Calculated properties

compound	space group	case	method	remark	result	measured
MoAlO2	R-3m	external pressure of 12 GPa	r2SCAN meta-GGA	-	lattice parameter a 2.732 Å; c 19.41 Å; mass density 6.153 g/cm3; mean NN distance 1.916 Å; minimum distance from Al to its nearest neighbors 1.857 Å; first-shell Al bond distance (max.) 1.857 Å	-
Au4H4SeS3	Cm	biaxial ε_∥ = -0.8%, (100) plane	r²SCAN+D3(BJ)	-	lowest optical-branch frequency at the BZ center (negative for an imaginary mode) 35.02 cm^-1	-
Ra2S(01-13) slab	P-3m1	-	r²SCAN+D4	-	surface energy σ 0.34 J m⁻²	-
NbPdPtAl	P4mm	-	r2SCAN meta-GGA	-	computed energy gap 0.00 eV	-
BiSb2GaSe6	-	ultrathin sheet	DFT (PBEsol)	-	ionization potential 5.30 eV	-
ordered MgS0.2Se0.8	R3m	-	DFT (PBEsol)	-	formation energy -1.25 eV atom⁻¹	-
B4C	Cm	-	r2SCAN meta-GGA	without LO-TO splitting	highest Γ-point phonon frequency 1620 cm^-1	B4C (alloy, R-3m): highest zone-centre phonon = 1590 cm⁻¹ (infrared spectroscopy)
BaTb2Mn2O7	C2/m	-	r²SCAN+U	4f moments left out	volume dependence of the magnetic moment, ∂ln m/∂ln V 0.32	-
amorphous Al74Hf16Lu10 oxide	-	-	r²SCAN with HSE06's shift	a learned potential made the glass	computed band gap energy by the Tauc method 5.925 eV; RI at 633 nm 1.785	-
RbV2AsO8	P-3	-	r2SCAN meta-GGA	-	average Rb Bader charge 0.91 e; average V Bader charge 2.28 e; average As Bader charge 3.00 e; average O Bader charge -1.06 e	-
Ba4RhO	Cmcm	-	r2SCAN meta-GGA	-	barium 5p occupation number per atom 5.9; mean energy of the filled barium 5p states measured from the Fermi level -14.19 eV; rhodium 4d occupation number per atom 9.1; mean energy of the filled rhodium 4d states measured from the Fermi level -1.72 eV; oxygen 2p occupation number per atom 5.2; mean energy of the filled oxygen 2p states measured from the Fermi level -3.99 eV	-
MgSbO2F	P2_1/m	-	rVV10	-	electron band mass 1.05 m₀	-
FeGeS	P21/c	-	r²SCAN + SOC	The undoped crystal's own electrons and holes change the coefficient by 10 μV/K or more up to 10¹⁹ per cm³ at 600 K and up to 10²⁰ at 900 K, and the second set's often at heavier doping and lower temperature too. Those values, of which some even have their sign reversed, hang on the gap, and on giving electrons and holes the same relaxation time. r2SCAN usually makes a gap too narrow	σ/τ (no doping, third principal direction, T = 300 K) 0.00018 ×10¹⁸ per Ω m s; σ/τ (no doping, third principal direction, T = 600 K) 0.082 ×10¹⁸ per Ω m s; σ/τ (no doping, third principal direction, T = 900 K) 0.75 ×10¹⁸ per Ω m s	-
GdLuV2O8	I-4m2	-	r²SCAN shifted to the HSE06 gap	-	static refractive index n(0) 2.06; optical permittivity ε_opt 4.26; real part of the complex refractive index at 589 nm 2.12; long-wavelength Δn 0.160; 589 nm birefringence 0.174; constringence 28	-
Ba3Al2Ge4	C2/m	-	r2SCAN meta-GGA	-	interband part of Im ε(ω) at a photon energy of 3 eV 19; interband part of Im ε(ω) at a photon energy of 5 eV 7.4	-
CsRb2AuO	P4/mmm	-	r²SCAN+rVV10	-	Fermi-level density of states 0.14 per eV per atom	-